1. RbNF6 (R-3): HSE06 theoretical least direct gap 4.69 eV
2. Li$_2$Ti$_2$CO$_2$ (R-3m, #166): PET-OMAD, quasi-harmonic to first order (on a structure that the potential relaxed and DFT didn't) mean linear thermal expansion at 300 K by a learned potential 12.3 10⁻⁶/K, thermal expansion along a at 300 K by a learned potential 9.7 10⁻⁶/K, thermal expansion along b at 300 K by a learned potential 9.7 10⁻⁶/K, thermal expansion along c at 300 K by a learned potential 17.6 10⁻⁶/K
3. Sc$_5$ZnGa$_2$ (R-3m, #166): r2SCAN density 4.48 g/cm³, cohesive energy 3.83 eV/atom, states at Fermi level 0.943 per eV per atom
4. CaPt(CN)$_2$ (Imma, #74): PBE density 4.71 g/cm³, energy above competing phases 206 meV/atom, cohesive energy 6.00 eV/atom
5. Nb$_2$CS MAX phase (P6$_3$/mmc, #194): PET-OMat-S (machine-learned potential) volume 14.0 Å³/atom
6. NaLuF4 (Cmc21): r2SCAN theoretical least direct gap 5.95 eV
7. Co2NiSi6 (I4/mmm), +1% biaxial strain in the (100) plane: PBE volume 13.1 Å³/atom
8. Pb4SbS5 (R-3m): r²SCAN+rVV10 energy of formation -0.50 eV/atom
9. Na3MgP (P4/nmm): r²SCAN+rVV10 width of the clear window above the lowest plasmon 0.00 eV, width of the hyperbolic range of photon energy 0.55 eV, chroma C* 20, lightness L* 63, redness a* -1, yellowness b* 20
10. NbTaMo$_2$ (Fm-3m, #225): PBEsol volume 16.3 Å³/atom
11. Ga(NH$_3$)$_2$Cl$_3$ (C2/m, #12): HSE06 theoretical band gap 4.84 eV
12. TiCoH$_4$ (I4$_1$/amd, #141): r2SCAN density 4.75 g/cm³, energy above competing phases 111 meV/atom, cohesive energy 3.29 eV/atom, states at Fermi level 0.19 per eV per atom
13. wurtzite ZnO (P63mc): r2SCAN energy of formation -1.66 eV/atom; vs lab value: formation enthalpy -83.2 kcal/mol, or -1.8 eV/atom (wurtzite)
14. InAl$_3$P$_4$ (I-42m, #121): LDA theoretical band gap 1.52 eV
15. stishovite (SiO$_2$), -1.2% uniaxial strain along [110]: PET-OMAD-S (machine-learned potential) volume 7.8 Å³/atom; vs lab value: unstrained SiO2 (P42/mnm): volume 7.75 Å³/atom (diffraction)
16. tetragonal KN3 (I4/mcm): r2SCAN density 2.06 g/cm³, cohesive energy 4.00 eV/atom; vs lab value: density 2.038 g/cm³
17. AcAgSn (P6$_3$/mmc, #194): anisotropic Eliashberg theory in r²SCAN superconducting temperature by anisotropic Eliashberg theory in r2SCAN 0.0 K
18. body-centered cubic W: r2SCAN density 19.11 g/cm³, energy above competing phases -3 meV/atom, states at Fermi level 0.37 per eV per atom; vs lab value: density 19.1 g/cm³ (bcc)
19. SnSi$_5$C$_6$ (C2, #5), at 20 GPa: GFN1-xTB (tight binding) hole mass (harmonic mean over directions) 0.810 m_e
20. CoGa2 (P4/mmm), (001) surface, 17.1 Å film: PET-OMat-S (machine-learned potential) surface energy 0.97 J/m2
21. Ni$_2$Pd$_4$CuZn (I4/mmm, #139): r2SCAN volume 13.3 Å³/atom
22. CdMgTe$_2$ (R3m, #160): PBEsol (remark: without LO-TO splitting) top optical phonon 249 cm-1
23. Ag$_2$In$_3$ (P-3m1, #164): r2SCAN (remark: without LO-TO splitting) top optical phonon 132 cm-1
24. CsCl$_2$ (P4$_2$/nmc, #137): r2SCAN density 2.82 g/cm³, energy above competing phases 54 meV/atom, cohesive energy 2.62 eV/atom
25. Ca$_3$MgHg$_4$ (Im-3m, #229): r2SCAN density 7.81 g/cm³, energy above competing phases 45 meV/atom, cohesive energy 1.71 eV/atom, states at Fermi level 0.52 per eV per atom
26. ReBe$_2$ (Fd-3m, #227): r2SCAN theoretical band gap 0.00 eV
27. Ba$_4$S$_3$O (Pm-3m, #221): LDA bulk modulus 54 GPa
28. Li$_6$BeO$_4$ (P6$_3$mc, #186), temperature: 300, bands: hse06, carriers: holes, doping: 19: phonons at Γ and the response to a field (r²SCAN) static permittivity, as AMSET was given it 9.7, polar phonon's effective energy 87 meV
29. RbNiCrCl$_6$ (R3, #146): r²SCAN+rVV10 volume 23.4 Å³/atom
30. Re2Pt4Si (P4/mmm): LDA depth of absorption at 30.4 nm by TDDFT 13.7 nm, depth of absorption at 58.4 nm by TDDFT 5.0 nm, reflectance at 30.4 nm by TDDFT 1.38 %, reflectance at 58.4 nm by TDDFT 25.1 %
31. KLi$_2$MnF$_6$ (R-3, #148): r²SCAN+U density 3.03 g/cm³, energy above competing phases 72 meV/atom
32. antifluorite Li$_2$S (Fm-3m, #225): r2SCAN theoretical band gap 3.87 eV